First-principles data

At the Stillinger-Weber (force field) level, CdHg2Te4Zn in Cm shows a volume of 32.4 Å^3/atom.

At the LAK level, GeNbNi in I4/mmm shows a volume of 14.8 Å^3/atom.

According to r2SCAN meta-GGA, Au4Ti in Pnma ((001) biaxial strain, ε = +0.75%) has a volume of 17.1 Å^3/atom.

According to r²SCAN+rVV10, MoSSe3W in Pmn21 has a volume of 20.0 Å^3/atom.

According to r2SCAN meta-GGA, Al3NSb2 in I-4m2 has a volume of 21.1 Å^3/atom.

According to r2SCAN meta-GGA, Hf2MgS4 in C2/m has a volume of 19.7 Å^3/atom.

According to RPBE, FeGe2 in I4/mcm has a volume of 14.8 Å^3/atom.

Experiment gives Nb2O15Pb2Se4 (C2/c) a volume of 15.45 Å³/atom (293 K, diffraction). According to r2SCAN meta-GGA, Nb2O15Pb2Se4 in C2/c has a volume of 15.7 Å^3/atom.

According to HSE06 hybrid DFT, wolframite-type scandium tantalate (-3% uniaxial deformation along [010]) has a volume of 11.5 Å^3/atom.

At the HSE06 hybrid DFT level, cubic SrMoO3 in Pm-3m shows a volume of 12.3 Å^3/atom.

At the r²SCAN+rVV10 level, AuBi4NiSn2 in P3m1 (spin polarisation off) shows a volume of 27.4 Å^3/atom.

According to r2SCAN meta-GGA, BaLa2Mg9 in R-3m has a volume of 28.8 Å^3/atom.

According to r²SCAN+rVV10, K4Pu3S8Zr in R-3m has a volume of 25.7 Å^3/atom.

According to DFT (PBEsol), AgPbY in P63/mmc has a volume of 23.8 Å^3/atom.

According to r²SCAN+rVV10, Sr2Te6Tl3U in C2/m has a volume of 36.5 Å^3/atom.

According to DFT-LDA, ScPtAgIn in F-43m has a volume of 17.2 Å^3/atom.

At the r2SCAN meta-GGA level, LaPt4Al3 in R-3m shows a volume of 17.7 Å^3/atom.

At the r2SCAN meta-GGA level, HfAuAgZn in Imm2 shows a volume of 17.3 Å^3/atom.

According to r2SCAN meta-GGA, NbScZn6 in P4/mmm has a volume of 15.6 Å^3/atom.

At the r2SCAN meta-GGA level, CaNi3Zn8 in I41/amd shows a volume of 14.4 Å^3/atom.

At the r²SCAN+SOC level, Rh3Zn in Pmmm shows a volume of 13.6 Å^3/atom.

According to r²SCANh, Ca5Ge4Te9 in P-3m1 has a volume of 30.1 Å^3/atom.

At the SevenNet-l3i5 (machine-learned potential) level, C4In4Si in P63mc shows a volume of 15.6 Å^3/atom.

In the lab, C7H10I2N2OSe (P-1) shows a volume of 13.38 Å³/atom (150 K, diffraction). According to r²SCAN+rVV10, C7H10I2N2OSe in P-1 has a volume of 13.1 Å^3/atom.

According to PET-OMat-S (machine-learned potential), Cl4In2Se in I4/mmm has a volume of 32.6 Å^3/atom.

According to r2SCAN meta-GGA, Ba3O6RbTa in R-3c has a volume of 17.9 Å^3/atom.

When SeO2 (P42/mbc) is measured, the volume is 14.65 Å³/atom (173 K, diffraction). At the r²SCAN+D3 level, downeyite (selenium dioxide) shows a volume of 14.7 Å^3/atom.

According to DFT-LDA, Ge5N8Sn in F-43m ((001) biaxial strain, ε = -0.8%) has a volume of 10.1 Å^3/atom.

At the r2SCAN meta-GGA level, Gd2O9W2 in Pbcn shows a volume of 13.3 Å^3/atom.

At the r²SCAN+rVV10 level, C18H46Cl2N2O2Si2 in P-1 shows a volume of 8.6 Å^3/atom.

According to r2SCAN meta-GGA, BaCaF6La2O2 in Pmma has a volume of 16.3 Å^3/atom.

At the r2SCAN meta-GGA level, Ca4OSe3 in Pmn21 shows a volume of 27.9 Å^3/atom.